compound & symmetry & measured & theory & remark & result \\
\hline
PtF6 & Pnma & - & HSE06 & - & magnitude of the largest Pt magnetic moment within atomic spheres 0.74 μ_B; magnitude of the largest F magnetic moment within atomic spheres 0.16 μ_B \\
InAl4Te7 & Pmn21 & - & HSE06 & - & magnitude of the largest In magnetic moment within atomic spheres 0.21 μ_B \\
Ra$_{3}$Ti$_{3}$O$_{8}$ & P$\bar{1}$ & - & HSE06 & - & magnitude of the largest Ti magnetic moment within atomic spheres 0.68 μ_B \\
CrI$_{2}$ & C2/m & CrI2 (Cmc21): ordered moment 2.95 μB (for Cr, 8 K, time-of-flight neutron powder diffraction) & HSE06 & - & magnitude of the largest Cr magnetic moment within atomic spheres 3.71 μ_B \\
Tl$_{2}$MnCl$_{3}$F & Immm & - & HSE06 & - & magnitude of the largest Mn magnetic moment within atomic spheres 4.13 μ_B \\
Zn$_{3}$MnF$_{8}$ & Cm & - & HSE06 & - & magnitude of the largest Mn magnetic moment within atomic spheres 4.12 μ_B \\
BaMo$_{2}$O$_{2}$(P$_{2}$O$_{7}$)$_{2}$ & P2$_{1}$/c & - & HSE06 & - & magnitude of the largest Mo magnetic moment within atomic spheres 0.42 μ_B \\
Ba2PdRhO6 & C2/m & - & HSE06 & - & magnitude of the largest Rh magnetic moment within atomic spheres 0.96 μ_B; magnitude of the largest O magnetic moment within atomic spheres 0.14 μ_B \\
AlCrIrO$_{6}$ & P4$_{2}$nm & - & HSE06 & - & magnitude of the largest Cr magnetic moment within atomic spheres 2.19 μ_B; magnitude of the largest Ir magnetic moment within atomic spheres 0.35 μ_B; magnitude of the largest O magnetic moment within atomic spheres 0.18 μ_B \\
Ba1 F8 In1 Na2 & P2/m & - & HSE06 & - & magnitude of the largest F magnetic moment within atomic spheres 0.48 μ_B \\
CeCoCr2O8 & Cm & - & HSE06 & - & magnitude of the largest Co magnetic moment within atomic spheres 2.54 μ_B; magnitude of the largest Ce magnetic moment within atomic spheres 0.93 μ_B; magnitude of the largest Cr magnetic moment within atomic spheres 0.72 μ_B \\
Ni$_{2}$Co$_{3}$S$_{8}$ & P6$_{3}$mc & - & HSE06 & - & magnitude of the largest Ni magnetic moment within atomic spheres 1.16 μ_B; magnitude of the largest S magnetic moment within atomic spheres 0.19 μ_B \\
MgMnV$_{2}$O$_{6}$ & Cm & - & HSE06 & - & magnitude of the largest Mn magnetic moment within atomic spheres 4.00 μ_B; magnitude of the largest V magnetic moment within atomic spheres 0.76 μ_B \\
AgTi(SO$_{4}$)$_{2}$ & C2/m & - & HSE06 & - & magnitude of the largest Ti magnetic moment within atomic spheres 0.72 μ_B \\
TmMoO$_{4}$ & C2/c & - & HSE06 & 4f moments left out & magnitude of the largest Mo magnetic moment within atomic spheres 0.48 μ_B \\
SrRuO$_{4}$Cl & P$\bar{1}$ & - & HSE06 & - & magnitude of the largest Ru magnetic moment within atomic spheres 0.38 μ_B; magnitude of the largest O magnetic moment within atomic spheres 0.15 μ_B \\
CdMnSnCl$_{6}$ & P$\bar{3}$1c & - & HSE06 & - & magnitude of the largest Mn magnetic moment within atomic spheres 4.50 μ_B \\
YMo$_{2}$F$_{11}$ & Ibam & - & HSE06 & - & magnitude of the largest Mo magnetic moment within atomic spheres 1.14 μ_B \\
FeCr2O8(NO2) & C2/m & - & HSE06 & - & magnitude of the largest Fe magnetic moment within atomic spheres 4.04 μ_B \\
RbLiOs2O8 & C2/m & - & HSE06 & - & magnitude of the largest Os magnetic moment within atomic spheres 0.30 μ_B; magnitude of the largest O magnetic moment within atomic spheres 0.10 μ_B \\
PbMnO(BO3) & Pnma & - & HSE06 & - & magnitude of the largest Mn magnetic moment within atomic spheres 3.31 μ_B \\
Ag2IrCl8 & C2/m & - & HSE06 & - & magnitude of the largest Ir magnetic moment within atomic spheres 0.57 μ_B \\
NaAl$_{2}$WO$_{6}$ & C2/c & - & HSE06 & - & magnitude of the largest W magnetic moment within atomic spheres 0.41 μ_B \\
SrCa3V4O12 & Pm & - & HSE06 & - & magnitude of the largest V magnetic moment within atomic spheres 0.76 μ_B \\
MgCoP$_{2}$O$_{7}$ & C2 & - & HSE06 & - & magnitude of the largest Co magnetic moment within atomic spheres 2.65 μ_B \\
KAg$_{2}$MoBr$_{8}$ & P$\bar{1}$ & - & HSE06 & - & magnitude of the largest Mo magnetic moment within atomic spheres 1.57 μ_B; magnitude of the largest Br magnetic moment within atomic spheres 0.28 μ_B \\
Mn$_{2}$Ti$_{3}$Sb(PO$_{4}$)$_{6}$ & R3 & - & HSE06 & - & magnitude of the largest Mn magnetic moment within atomic spheres 4.41 μ_B; magnitude of the largest Ti magnetic moment within atomic spheres 0.71 μ_B \\
MnBrCl & C2/m & - & HSE06 & - & magnitude of the largest Mn magnetic moment within atomic spheres 4.50 μ_B \\
K2VO(P2O7) & P4bm & - & HSE06 & - & magnitude of the largest V magnetic moment within atomic spheres 0.71 μ_B; magnitude of the largest O magnetic moment within atomic spheres 0.10 μ_B \\
NaAgFeCl$_{4}$ & I2$_{1}$2$_{1}$2$_{1}$ & - & HSE06 & - & magnitude of the largest Fe magnetic moment within atomic spheres 3.53 μ_B \\
Cr2MoSiO6 & P1 & - & HSE06 & - & magnitude of the largest Cr magnetic moment within atomic spheres 3.02 μ_B; magnitude of the largest Mo magnetic moment within atomic spheres 1.57 μ_B \\
Ti2Br3Cl3 & Pm & - & HSE06 & - & magnitude of the largest Ti magnetic moment within atomic spheres 0.74 μ_B \\